Computed values

Task: estimate the r2SCAN result for monoclinic Cr2InTlO8 [C2/m, no. 12].
Answer: effective electron mass in the a direction 2.1 m0, me* along b 2.5 m0 and electron effective mass perpendicular to the ab plane 6.8 m0

Task: estimate the HSE06 result for orthorhombic HfPuO3 [Pnma, no. 62].
Answer: calculated smallest direct band-gap energy Eg,dir 1.30 eV

Q: What does r2SCAN give for T′-PdLa2O4?
A: The unscreened Drude plasma frequency ħω_p is 2.07 eV, the minimum principal-axis bare plasma energy ħω_p,min is 0.08 eV, the lowest plasmon energy ħω_pl is 0.95 eV, the interband absorption onset energy is 1.25 eV, the width Δ(ħω) of the transparency band above the plasmon is 0.30 eV and the opaque-surface solar absorptance α_sol is 81 %.

Task: estimate the r2SCAN+rVV10 result for monoclinic C8H4N4S2 [P2_1/c, no. 14].
Answer: me* along b 1.4 m0, electron effective mass m* parallel to the reciprocal axis a* 1.8 m0 and electron effective mass along [001] 4.6 m0

Q: What does r2SCAN give for interstitial C in Y3Pd4 [R-3]?
A: The C binding energy (one added atom) is -1.39 eV, the effective volume of one added carbon atom is 5.9 Å³ and the ΔM_tot of the cell on adding one C atom is 0.00 Bohr magnetons.

Task: estimate the r2SCAN's bands fitted to HSE06's (with spin-orbit coupling) result for trigonal In2Mg2Se5 [P-3m1, no. 164].
Answer: band-gap energy of the bands employed, from HSE06 with spin-orbit coupling (SOC) 1.32 eV

Task: estimate the r2SCAN + SOC result for electrons in Ag6CrSiO8 [I41/amd] (remark: The undoped crystal's own electrons and holes change the coefficient by 10 μV/K or more up to 10²⁰ per cm³ at 300 K, up to 10²⁰ at 600 K and up to 10²⁰ at 900 K, and the second set's often at heavier doping and lower temperature too. Those values hang on the gap, and on giving electrons and holes the same relaxation time. r2SCAN can close a real gap. HSE06 gives these bands a gap of 0.68 eV).
Answer: Seebeck coefficient at 600 K and a carrier concentration of 1e+18 cm⁻³ -44 μV K⁻¹, Seebeck coefficient at 600 K and a carrier concentration of 1e+19 cm⁻³ -48 μV K⁻¹, Seebeck coefficient at 600 K and a carrier concentration of 1e+20 cm⁻³ -72 μV K⁻¹ and Seebeck coefficient at 600 K and a carrier concentration of 1e+21 cm⁻³ -38 μV K⁻¹

Task: estimate the a photodiode's simulation (drift-diffusion, with HSE06's gap and AMSET on r2SCAN's bands) result for rhombohedral Ba2MgB2O6 [R-3m, no. 166] (remark: for evenly absorbed light, since the calculation absorbs none).
Answer: bandwidth (BW) as a photodiode 1.93 GHz and photodiode saturation current density 939.1 A/cm²

Q: What does r2SCAN give for orthorhombic ZnRuNiZr [Pmmm, no. 47]?
A: The incompressibility is 177 GPa.

Task: estimate the r2SCAN result for orthorhombic MgH2 [Pnma, no. 62].
Answer: shortest Mg–H distance 1.97 Å

Q: What does r2SCAN give for a (201)-oriented monoclinic Hf2Y2N3 surface [C2/m, no. 12]?
A: The γ_surf is 1.73 J m⁻².

Task: estimate the r2SCAN+rVV10 result for Cr3C2(001) [Pnma]/Si2N2O(110) [Cmc2_1].
Answer: shortest interatomic distance across the interface 1.94 Å and dipole potential step across the interface 0.196 eV

Task: estimate the r2SCAN result for hexagonal Y2O2CN2 [P6_3/mmc, no. 194].
Answer: root-mean-square displacement of Y along one axis at 0 K 0.035 Å, root-mean-square displacement of C along one axis at 0 K 0.057 Å, root-mean-square displacement of O along one axis at 0 K 0.053 Å and root-mean-square displacement of N along one axis at 0 K 0.064 Å

Q: What does r2SCAN+rVV10 give for GaAs(110) [F-43m]/MgAl2O4(110) [Fd-3m]?
A: The ideal work of separation is 1.13 J m⁻², the shortest interatomic distance across the interface is 1.94 Å and the dipole potential step across the interface is 1.25 eV.

Q: What does PBEsol give for tetragonal AlCu2Nb [P4/mmm, no. 123]?
A: The lowest zone-centre optic mode frequency (negative when imaginary) is 150.3 1/cm.

Task: estimate the r2SCAN result for triclinic AuPtF6 [P-1, no. 2].
Answer: formation energy relative to the convex hull 8 meV per atom, atomization energy per atom 3.10 eV per atom, density ρ 7.55 g cm⁻³ and energy of formation including the spin-orbit interaction -1.325 eV per atom

Task: estimate the HSE06 result for V_Zn in wurtzite-stannite ZnAg2SiS4.
Answer: transition level ε(-1/-2) measured from the VBM 0.75 eV and transition level ε(-1/-2) measured down from the CBM 1.79 eV

Q: What does r2SCAN+SOC give for monoclinic Pb3Mg2BaS6 [C2/m, no. 12]?
A: The E_form is -1.16 eV per atom.

Q: What does r2SCAN give for V5S4 [I4/m]?
A: The length of lattice vector a is 8.930 Å and the c is 3.168 Å.
Measurements on it find a = 8.988, c = 3.224 Å (diffraction).

Q: What does r2SCAN with HSE06 band edges give for Si(001) contacted by Mg3La (remark: this method failed its lab check)?
A: The electron injection barrier is 0.19 eV and the hole injection barrier is 0.93 eV.

Task: estimate the HSE06 result for Ca2InSn [P4/mmm].
Answer: E_form -0.56 eV per atom

Task: estimate the GFN1-xTB (tight binding) result for trigonal Al4In2P3As3 [P3m1, no. 156] (remark: without LO-TO splitting).
Answer: top zone-centre optical mode 431 1/cm

Q: What does PBEsol give for hexagonal Al2MgN [P6_3/mmc, no. 194]?
A: The average volume per atom is 13.4 A^3/atom.

Q: What does vdW-DF2 give for ScAg5 [P4/mmm]?
A: The average volume per atom is 20.5 A^3/atom.

Task: estimate the r2SCAN result for cubic InCo4Fe3 [Im-3m, no. 229].
Answer: density ρ 8.71 g cm⁻³, energy above the convex hull of competing phases 129 meV per atom, atomization energy per atom 4.45 eV per atom and density of states at the Fermi energy 0.18 per eV per atom

Q: What does r2SCAN give for monoclinic BeYbF4 [P2_1/c, no. 14]?
A: The C44 is 35.8 GPa, the C55 is 26.0 GPa, the C66 is 25.5 GPa, the C15 is 1.4 GPa, the C25 is -8.8 GPa and the C35 is -7.9 GPa.

Task: estimate the r2SCAN+rVV10 result for YIn2SnSe4 [P2/m].
Answer: average volume per atom 26.9 A^3/atom

Task: estimate the r2SCAN result for monoclinic Ga2S3 [Cc, no. 9] ((001) biaxial strain, ε = +1.2%).
Answer: strain energy Es 1.383 meV per atom and mean biaxial stress (tension positive) 0.810 GPa

Q: What does HSE06+D3 give for monoclinic SnZnCu2TeSe3 [Cm, no. 8]?
A: The magnetic moment is 0.00 μB/atom.

Task: estimate the r2SCAN result for Zn2SnSiN4 [I-4].
Answer: in-plane electron effective mass m*ab 0.22 m0 and electron effective mass along [001] 0.23 m0

Q: What does r2SCAN + SOC give for CB electrons in trigonal Ag2SrSe2 [P-3m1, no. 164]?
A: The Seebeck coefficient at 300 K and a carrier concentration of 1e+18 cm⁻³ is -247 μV K⁻¹, the Seebeck coefficient at 300 K and a carrier concentration of 1e+19 cm⁻³ is -91 μV K⁻¹ and the Seebeck coefficient at 300 K and a carrier concentration of 1e+20 cm⁻³ is -26 μV K⁻¹.

Q: What does r2SCAN+rVV10 give for monoclinic Hg2Br3F [C2/m, no. 12]?
A: The main component Vzz of the EFG tensor at F is 10.9 ×10²¹ V/m² and the EFG asymmetry parameter η at the F site is 0.43.